tetragonal GaLa₂Pt₃Sn₄ [No. 115]
functional: DFT (r2SCAN)
absorption of a small sphere in water (400 to 700 nm): 17 μm²/μm³
absorption of a small sphere in water (700 to 1350 nm): 6.3 μm²/μm³

K2LiLuSb2 [Ibam]
functional: r2SCAN+rVV10
mean Bader basin volume (K): 25.0 Å³
mean Bader basin volume (Li): 4.4 Å³
mean Bader basin volume (Lu): 18.8 Å³
mean Bader basin volume (Sb): 63.4 Å³

trigonal BaInO₆Te [No. 149], neutral vacant oxygen site, 27-atom cell, chemical potentials of the pure elements
functional: optPBE-vdW
defect formation energy: -0.36 eV

cubic NTb [No. 225]
functional: revPBE+D3
volume: 14.7 Å³ per atom
expt.: volume = 15.01 Å³/atom (diffraction)